First-principles data

When tetragonal TaAcS4 (#141) is calculated with r2SCAN+rVV10, the electric field gradient Vzz at Ac is -3.30 ×10²¹ V/m², the quadrupole asymmetry parameter for actinium is 0.00, the electric field gradient Vzz at Ta is -6.80 ×10²¹ V/m², the quadrupole asymmetry parameter for tantalum is 0.00, the unsigned quadrupole coupling constant (QCC) of Ta is 521 MHz and the highest Ta NQR frequency is 112 MHz. We ran r2SCAN+U and HSE06 on monoclinic FeGa2P3O12 (#5) (remark: signs depend on the cell's orientation) and found that its piezoelectric constant e34 is 0.03 C m⁻² and its piezoelectric constant e36 is -0.02 C m⁻². We ran DFT-r2SCAN on the orthorhombic Ga9Pt2Y3 (123) surface (#71) and found that its work function φ is 4.15 eV. We ran DFT-r2SCAN on tetragonal ordered YGa0.2Al0.8 (#123) and found that its imaginary part of the interband dielectric function at 0.5 eV is 8.2, its imaginary part of the interband dielectric function at 0.75 eV is 9.2, its imaginary part of the interband dielectric function at 1 eV is 16, its imaginary part of the interband dielectric function at 1.25 eV is 31, its imaginary part of the interband dielectric function at 1.5 eV is 42 and its imaginary part of the interband dielectric function at 2 eV is 31. We ran DFT-HSE06 on Sr 3d5/2 core-level photoemission in β-Sr2SiO4 (#14) and found that its BE relative to the VBM is 129.66 eV. We ran DFT-HSE06 on B3 BeSe (biaxial ε∥ = -3%, (111) plane) and found that its conduction-band effective mass is 0.33 m_e. When the tetragonal AlCuFe (100) surface (#129) (4.4 Å thick film) is calculated with r2SCAN+SOC, the work function φ is 4.10 eV. When orthorhombic UCoBaS3 (#63) is calculated with DFT-r2SCAN, the centroid of the occupied U 5f PDOS (EF = 0) is -1.00 eV, the number of 3p electrons per sulfur atom in filled states is 4.8 and the centroid of the occupied S 3p PDOS (EF = 0) is -4.48 eV. When the V_Ta defect in orthorhombic Ta2Bi2CaO9 (#36) is calculated with r2SCAN with HSE06 band edges, the number of unpaired spins in charge state +3 is 0.00, the number of unpaired spins in charge state +1 is 0.00, the number of unpaired spins in charge state 0 is 1, the number of unpaired spins in charge state -1 is 2, the number of unpaired spins in charge state -2 is 1 and the number of unpaired spins in charge state -3 is 0.00. We ran r2SCAN+rVV10 on the orthorhombic ordered Cd0.5Zn0.5As2 (100) surface (#22) and found that its surface energy per unit area is 0.65 J/m2. We ran r2SCAN+rVV10 on CsRbGeOS2 (C2/m) and found that its unsigned quadrupole coupling constant (QCC) of Rb is 12.3 MHz, its highest Rb NQR frequency is 6.23 MHz, its electric field gradient Vzz at Ge is 9.90 ×10²¹ V/m², its quadrupole asymmetry parameter for germanium is 0.43, its unsigned quadrupole coupling constant (QCC) of Ge is 46.9 MHz and its highest Ge NQR frequency is 7.70 MHz. We ran r2SCAN+U+rVV10 on tetragonal CoAg2I4 (#121) and found that its hull distance is 10 meV/atom, its crystal density is 5.29 g/cm3 and its ΔEf with SOC is -0.246 eV atom⁻¹. When triclinic C22H26CuF6N6O2Si (#2) is calculated with r2SCAN+rVV10, the magnetic polarization J is 0.020 T. We ran DFT-r2SCAN on tetragonal PtNi6Fe (#123) and found that its magnitude of the Fe spin magnetic moment with spin-orbit coupling is 3.17 μ_B, its magnitude of the Ni spin magnetic moment with spin-orbit coupling is 0.82 μ_B, its magnitude of the Pt spin magnetic moment with spin-orbit coupling is 0.28 μ_B and its net spin magnetisation including spin-orbit coupling is 7.90 μB per formula unit. When C11H19Cl4N3O2Sn (P-1) is calculated with r2SCAN+rVV10, the average N Bader charge is -1.23 e, the average H Bader charge is 0.08 e, the average Sn Bader charge is 2.25 e, the average C Bader charge is 0.44 e, the average O Bader charge is -1.23 e and the average Cl Bader charge is -0.62 e. We ran DFT-r2SCAN on tetragonal Sn2InAuBa (#107) and found that its calculated energy gap including spin-orbit interaction is 0.00 eV. We ran HSEsol on Ag7NiAl7HfTe16 (P2) and found that its crystal density is 5.69 g/cm3. When the Li_Sr defect in monoclinic Hf3Sr2O8 (#12) (at the defect's most favorable μ limit) is calculated with r2SCAN with HSE06 band edges, the formation energy (EF = Eg/2) is 0.47 eV. We ran DFT-PBEsol on orthorhombic TaVP2 (#26) and found that its lowest Γ-point phonon frequency excluding acoustic modes (imaginary reported as negative) is 125.6 cm^-1. When MgCdPbZnSe4 (I-4) is calculated with DFT-r2SCAN, the lowest Γ-point phonon frequency excluding acoustic modes (imaginary reported as negative) is 42.77 cm^-1, the ε∞ (isotropic average) is 6.284, the zero-frequency electronic refractive index (directional average) is 2.507 and the extraordinary minus ordinary refractive index is -0.140. When beta-YbBO3 is calculated with rSCAN, the V/N is 11.1 Å³/atom. Experimentally, YbBO3 (P63/mcm) has a volume of 10.53 Å³/atom (diffraction). We ran r2SCAN+rVV10 on C6H9N15O4 (P-1) and found that its mean Bader atomic volume of carbon is 6.1 Å^3, its mean Bader atomic volume of hydrogen is 2.7 Å^3, its mean Bader atomic volume of oxygen is 15.4 Å^3 and its mean Bader atomic volume of nitrogen is 12.5 Å^3. When K3TaCl2F6 (P-3m1) is calculated with r2SCAN with spin–orbit coupling, the SOC-induced valence-band spin splitting is 0.00 meV, the spin-splitting coefficient αVB is 0.00 eV Å, the CB split-off energy is 0.47 eV, the energy separation of the spin-split conduction bands is 0.00 meV and the k-linear conduction-band spin-splitting coefficient is 0.00 eV Å. When monoclinic AgRuLa4 (#15) is calculated with DFT-r2SCAN, the nearest-neighbour bond length d(La–Ru) is 2.61 Å and the nearest-neighbour bond length d(La–Ag) is 3.18 Å.